Calculated properties

[HSEsol] PbSb2Te4, 2D form, 2L, parallel orientation, Te eclipsing Te: calculated smallest direct gap = 0.991 eV
[TPSS] scandium gallium nitride (Sc2GaN3) (#139): calculated smallest direct gap = 0.505 eV
[DFT (LDA)] KMgAs (P4/nmm): calculated smallest direct gap = 1.109 eV
[DFT (LDA)] strontium mercury oxide (SrHgO2) (#166), (0001) in-plane biaxial strain of +1.5%: calculated smallest direct gap = 2.988 eV
[HSEsol] Ga3NAs2 (#119), same cell size and shape as Al3NAs2: calculated smallest direct gap = 0.418 eV
[HSE06@PBE] indium gallium aluminum arsenide (InGaAlAs3) (#44): calculated smallest direct gap = 1.246 eV
[PBEsol+SOC] sphalerite-type CdSe, at 1 GPa: calculated smallest direct gap = 0.390 eV [observed: CdSe (zincblende, F-43m) at ambient pressure: band gap 1.67 eV]
[DFT-r2SCAN] cubic GaN: calculated smallest direct gap = 1.933 eV [observed: band gap 3.3 eV (cubic)]
[PBE0] antifluorite Li2Te: calculated smallest direct gap = 4.693 eV
[DFT-HSE06] tin sulfide (SnS2), 2D form, bilayer, one layer rotated by 180°, S directly above Sn: calculated smallest direct gap = 2.525 eV
[DFT-HSE06] B2NAs (#115), (100) in-plane biaxial strain of -1%: calculated smallest direct gap = 0.641 eV
[HSE06+D3(BJ)] cristobalite-type BAsO4, at 5 GPa: calculated smallest direct gap = 6.767 eV
[PBE+D3(BJ)] magnesium zinc oxide (MgZn2O3) (#119), uniaxial [001] strain of +3%: calculated smallest direct gap = 1.542 eV [observed: MgZn2O3 (alloy, P63mc): band gap 3.99 eV (film, optical transmission)]
[HSE06@PBE] ZrSiC2 (#160), uniaxial [0001] strain of +0.75%: calculated smallest direct gap = 1.767 eV
[r2SCAN0] ordered Ge0.5Si0.5O2 (#4), same cell size and shape as SnSiO4: calculated smallest direct gap = 7.308 eV
[PBE0] indium aluminum antimonide (In2AlSb3) (#156): calculated smallest direct gap = 1.408 eV
[DFT-PBEsol] zinc-blende AlSb, uniaxial [111] strain of +2.25%: calculated smallest direct gap = 1.251 eV [observed: unstrained AlSb (F-43m): smallest direct gap 2.39 eV (extrapolated to 0 K)]
[DFT-r2SCAN] cubic Na3SbSe4 (I-43m): calculated smallest direct gap = 1.415 eV
[DFT-HSE06] wurtzite InN, at 1.5 GPa: calculated smallest direct gap = 0.778 eV [observed: InN (P63mc) at ambient pressure: band gap 0.7 eV (300 K, direct)]
[DFT-PBEsol] yttrium thallium telluride (YTlTe2) (#166): calculated smallest direct gap = 1.105 eV
[DFT-PBE] zinc-blende AlAs, (111) in-plane biaxial strain of +0.8%: calculated smallest direct gap = 1.791 eV [observed: unstrained AlAs (F-43m): smallest direct gap 3.0 eV (298 K)]
[DFT-HSE06] (100) Na3LiAgCl3Br2 surface (#44), d_slab = 7.9 Å: calculated smallest direct gap = 4.126 eV
[DFT-PBEsol] barium zirconium tin oxide (Ba2ZrSnO6) (#225): calculated smallest direct gap = 4.180 eV [observed: BaZr0.5Sn0.5O3 (alloy, Pm-3m): band gap 4.2 eV (UV-vis diffuse reflectance at room temperature)]
[DFT-HSE06] AlBP2 (P3m1), +3% uniaxial strain along [1-100], other dimensions held: calculated smallest direct gap = 1.775 eV
[DFT-HSE06] ScAlN2 (P3m1), -1.2% biaxial strain in the (0001) plane: calculated smallest direct gap = 4.420 eV
[GW (G₀W₀@PBEsol)] rock-salt CaSe, (001) plane strained biaxially by +2%, remaining dimensions unchanged: calculated smallest direct gap = 4.484 eV [observed: unstrained CaSe (NaCl structure, Fm-3m): smallest direct gap 4.9 eV (2 K, at X)]
[GW (G₀W₀@PBEsol)] ordered Sc0.5In0.5N (#115), uniaxial [001] strain of +1.2%: calculated smallest direct gap = 2.749 eV
[GW (G₀W₀@PBEsol)] AlBPSb (#156), same cell size and shape as GaBPSb: calculated smallest direct gap = 1.783 eV
[HSE06@PBE] cubic BaF2 (#225), at 4 GPa: calculated smallest direct gap = 9.367 eV [observed: BaF2 (Fm-3m) at ambient pressure: smallest direct gap 11.0 eV (far-UV reflectance)]
[DFT-PBE] rock-salt LiBr, at 6 GPa: calculated smallest direct gap = 5.816 eV [observed: LiBr (NaCl structure, Fm-3m) at ambient pressure: band gap 7.95 eV]
[B3LYP] Sn2GeSi (P-4m2), +2% uniaxial strain along [001]: calculated smallest direct gap = 0.902 eV
[DFT-PBEsol] 2H-ZnS, (11-20) plane strained biaxially by -3%, remaining dimensions unchanged: calculated smallest direct gap = 2.414 eV [observed: unstrained ZnS (2H, P63mc): band gap 3.91 eV (2 K, gap at Gamma)]